r²SCAN gives ZrFe2B2 [I4/mmm] a volume per atom of 10.7 Å3/atom. r²SCANh predicts that 9R-barium ruthenate [R-3m, no. 166] has a volume per atom of 13.7 Å3/atom. In the lab, BaRuO3 (R-3m) shows a volume of 13.78 Å³/atom (diffraction). r²SCAN gives Hf2WCr3 [R-3m, no. 166] a volume per atom of 15.7 Å3/atom. r²SCAN predicts that Ta3Co2Si [Fd-3m, no. 227] has a volume per atom of 14.2 Å3/atom.